HSE06+D3 run on 3R-MoS2, -2% [1-100] uniaxial strain finished: a-axis lattice constant = 3.093 Å, crystal density = 5.081 g cm⁻³, average nearest-neighbour interatomic distance = 2.365 Å, smallest first-neighbour distance of molybdenum = 2.365 Å, first-shell Mo bond distance (max.) = 2.382 Å, avg. transverse strain ε_T = 0.451 %; vs measured: unstrained MoS2 (3R, R3m): density = 5.0098 g/cm³ (single crystal); unstrained MoS2 (molybdenite-3R, R3m): a = 3.16, c = 18.45 Å
r²SCAN+rVV10 run on rock-salt CaSe [No. 225] finished: a-axis lattice constant = 5.909 Å; vs measured: a = 5.91 Å (host lattice for dilute Eu2+ doping)
r2SCAN meta-GGA run on CaPb2SnTe4 [No. 10] finished: a-axis lattice constant = 7.925 Å, unit cell dimension b = 4.567 Å, c = 7.929 Å
r2SCAN meta-GGA run on Ba2Ag2AsSb [No. 187] finished: a-axis lattice constant = 4.755 Å, c = 9.154 Å, crystal density = 6.365 g cm⁻³, average nearest-neighbour interatomic distance = 3.004 Å, shortest nearest-neighbor distance = 2.745 Å
GGA-PBEsol run on Fe5NiB6 [No. 38] finished: a-axis lattice constant = 9.065 Å, unit cell dimension b = 2.797 Å, c = 7.287 Å
r2SCAN meta-GGA run on VIrCo [No. 194], ε_biax = -1.5% in the (0001) plane finished: a-axis lattice constant = 3.978 Å, c = 5.269 Å, crystal density = 13.89 g cm⁻³, average nearest-neighbour interatomic distance = 2.409 Å, smallest first-neighbour distance of vanadium = 2.297 Å, first-shell V bond distance (max.) = 2.648 Å
HSE06 hybrid DFT run on Rb2Sb2TeSe3 [No. 1] finished: a-axis lattice constant = 6.909 Å, unit cell dimension b = 7.252 Å, c = 7.366 Å, crystal density = 4.066 g cm⁻³, average nearest-neighbour interatomic distance = 2.813 Å
r2SCAN meta-GGA run on HfSi2GeO8 [Cmm2], at 4.5 GPa finished: a-axis lattice constant = 6.074 Å, unit cell dimension b = 6.283 Å, c = 5.764 Å, crystal density = 6.572 g cm⁻³, average nearest-neighbour interatomic distance = 1.809 Å, smallest first-neighbour distance of silicon = 1.754 Å
r2SCAN meta-GGA run on CaMn2As2 [No. 164] (remark: not the ground state) finished: a-axis lattice constant = 4.285 Å, c = 7.069 Å, crystal density = 4.428 g cm⁻³, average nearest-neighbour interatomic distance = 2.693 Å; vs measured: a = 4.238, c = 7.033 Å (trigonal CaAl2Si2-type, 300 K, hexagonal setting, powder XRD Rietveld)
r2SCAN meta-GGA run on PtCuAl4 [No. 166] finished: a-axis lattice constant = 4.112 Å, c = 20.25 Å, crystal density = 6.157 g cm⁻³, average nearest-neighbour interatomic distance = 2.499 Å
r2SCAN meta-GGA run on SrZnSn2 [P21/m] finished: a-axis lattice constant = 4.993 Å, unit cell dimension b = 4.511 Å, c = 10.01 Å, crystal density = 5.930 g cm⁻³, average nearest-neighbour interatomic distance = 2.847 Å, conventional unit cell angle β = 104.1 degrees
GGA-PBEsol run on CuCo2Sn2 [No. 51], ε_biax = +1.6% in the (100) plane finished: a-axis lattice constant = 5.115 Å, unit cell dimension b = 4.131 Å, c = 7.191 Å, crystal density = 9.155 g cm⁻³, average nearest-neighbour interatomic distance = 2.547 Å, smallest first-neighbour distance of tin = 2.532 Å
r2SCAN meta-GGA run on Sr2Mo2CP2 [No. 12], ε_biax = +1% in the (100) plane finished: a-axis lattice constant = 11.55 Å, unit cell dimension b = 3.949 Å, c = 7.384 Å, crystal density = 5.134 g cm⁻³, average nearest-neighbour interatomic distance = 2.350 Å, smallest first-neighbour distance of strontium = 2.852 Å
r2SCAN meta-GGA run on CrRh2Sn [I4/mmm], -1% uniaxial strain along [110] finished: a-axis lattice constant = 4.085 Å, c = 7.223 Å, crystal density = 10.38 g cm⁻³, average nearest-neighbour interatomic distance = 2.726 Å, smallest first-neighbour distance of rhodium = 2.726 Å, first-shell Rh bond distance (max.) = 2.902 Å; vs measured: unstrained CrRh2Sn (tetragonally distorted Heusler, I4/mmm): a = 4.093, c = 7.291 Å
r2SCAN meta-GGA run on PbO2 [No. 62], Te_Pb defect, 1 of 8 replaced finished: a-axis lattice constant = 8.223 Å, unit cell dimension b = 3.579 Å, c = 5.624 Å, average nearest-neighbor distance at the 7-coordinate dopant site = 2.147 Å, relative change in volume per atom = 3.333 %
optB88-vdW run on defect chalcopyrite HgGa2S4 [I-4] finished: a-axis lattice constant = 5.589 Å, c = 10.342 Å; vs measured: a = 5.507, c = 10.23 Å (defect chalcopyrite, 298 K)
GGA-PBEsol run on Hg3AsS4Br [No. 186], Cu_Hg defect, 1 of 12 replaced finished: a-axis lattice constant = 7.404 Å, c = 9.300 Å, average nearest-neighbor distance at the 3-coordinate dopant site = 2.269 Å, relative change in volume per atom = -0.799 %
r2SCAN meta-GGA run on AuSnAs [P3m1] finished: a-axis lattice constant = 3.923 Å, c = 4.896 Å, crystal density = 9.938 g cm⁻³, average nearest-neighbour interatomic distance = 2.724 Å
GGA-PBEsol run on Fe8Ag [No. 139], ε_biax = -1.2% in the (001) plane finished: a-axis lattice constant = 8.465 Å, c = 2.948 Å, crystal density = 8.721 g cm⁻³, average nearest-neighbour interatomic distance = 2.401 Å, smallest first-neighbour distance of iron = 2.309 Å, first-shell Fe bond distance (max.) = 2.975 Å
GGA-PBEsol run on Hf3Zn2Pb [No. 123] finished: a-axis lattice constant = 3.100 Å, c = 11.96 Å, crystal density = 12.62 g cm⁻³, average nearest-neighbour interatomic distance = 2.869 Å, Pb–neighbour distance averaged over the 12 closest atoms = 3.191 Å
r2SCAN meta-GGA run on Sb2InSn [No. 123], ε_biax = -3% in the (001) plane finished: a-axis lattice constant = 4.185 Å, c = 6.175 Å, crystal density = 7.327 g cm⁻³, average nearest-neighbour interatomic distance = 2.959 Å, smallest first-neighbour distance of indium = 2.959 Å, first-shell In bond distance (max.) = 3.087 Å
r2SCAN meta-GGA run on MgCd3Hg2Te6 [No. 156], +1.2% [1-100] uniaxial strain finished: a-axis lattice constant = 4.663 Å, c = 22.67 Å, crystal density = 5.997 g cm⁻³, average nearest-neighbour interatomic distance = 2.834 Å, smallest first-neighbour distance of mercury = 2.843 Å, first-shell Hg bond distance (max.) = 2.856 Å
r2SCAN meta-GGA run on SnGe2Si7 [No. 44], Co_Si defect (site 4 of 7), 1 of 35 replaced finished: a-axis lattice constant = 3.960 Å, unit cell dimension b = 3.911 Å, c = 27.98 Å, average nearest-neighbor distance at the 4-coordinate dopant site = 2.206 Å, relative change in volume per atom = -1.053 %
r²SCAN+rVV10 run on GeBiSbTe4 [Cm], -3.6% biaxial strain in the (100) plane finished: a-axis lattice constant = 29.74 Å, unit cell dimension b = 4.110 Å, c = 7.132 Å, crystal density = 6.983 g cm⁻³, average nearest-neighbour interatomic distance = 2.948 Å, smallest first-neighbour distance of antimony = 2.950 Å
HSE06 hybrid DFT run on Be3Zn3S4Te2 [P3m1], +0.75% biaxial strain in the (0001) plane finished: a-axis lattice constant = 3.851 Å, c = 18.69 Å, crystal density = 4.197 g cm⁻³, average nearest-neighbour interatomic distance = 2.260 Å, smallest first-neighbour distance of zinc = 2.341 Å, first-shell Zn bond distance (max.) = 2.641 Å
r2SCAN meta-GGA run on SrCa3S4 [No. 65] finished: a-axis lattice constant = 8.186 Å, unit cell dimension b = 11.57 Å, c = 4.091 Å, crystal density = 2.880 g cm⁻³, average nearest-neighbour interatomic distance = 2.868 Å, S–neighbour distance averaged over the 6 closest atoms = 2.894 Å
r2SCAN meta-GGA run on Cs2LiVI6 [No. 164], +3% [0001] uniaxial strain finished: a-axis lattice constant = 8.169 Å, c = 7.133 Å, crystal density = 4.371 g cm⁻³, average nearest-neighbour interatomic distance = 3.075 Å, smallest first-neighbour distance of cesium = 4.086 Å, first-shell Cs bond distance (max.) = 4.562 Å
r2SCAN meta-GGA run on WMoGe4 [P4/mmm] finished: a-axis lattice constant = 3.322 Å, c = 8.182 Å, crystal density = 10.49 g cm⁻³, average nearest-neighbour interatomic distance = 2.665 Å, Ge–neighbour distance averaged over the 10 closest atoms = 2.723 Å
r2SCAN meta-GGA run on Ca2Sn3O8 [No. 12], -2% [010] uniaxial strain finished: a-axis lattice constant = 11.39 Å, unit cell dimension b = 6.222 Å, c = 5.376 Å, crystal density = 5.244 g cm⁻³, average nearest-neighbour interatomic distance = 2.096 Å, smallest first-neighbour distance of tin = 2.030 Å
r2SCAN meta-GGA run on InS [No. 58] finished: a-axis lattice constant = 4.707 Å, unit cell dimension b = 10.66 Å, c = 3.964 Å, crystal density = 4.906 g cm⁻³, average nearest-neighbour interatomic distance = 2.524 Å; vs measured: a = 4.451, b = 10.65, c = 3.946 Å (orthorhombic, single crystal, 275 K, single-crystal X-ray diffraction, on the paper's own axes), density = 5.18 g/cm³
r2SCAN meta-GGA run on BaSrCuO2Se [No. 139] finished: a-axis lattice constant = 5.614 Å, c = 14.48 Å, crystal density = 5.812 g cm⁻³, average nearest-neighbour interatomic distance = 2.432 Å, smallest first-neighbour distance of barium = 2.712 Å, first-shell Ba bond distance (max.) = 2.712 Å
r2SCAN meta-GGA run on Cd2SnSiAs4 [No. 121] finished: a-axis lattice constant = 5.829 Å, c = 12.28 Å, crystal density = 5.344 g cm⁻³, average nearest-neighbour interatomic distance = 2.478 Å, smallest first-neighbour distance of arsenic = 2.381 Å, first-shell As bond distance (max.) = 2.667 Å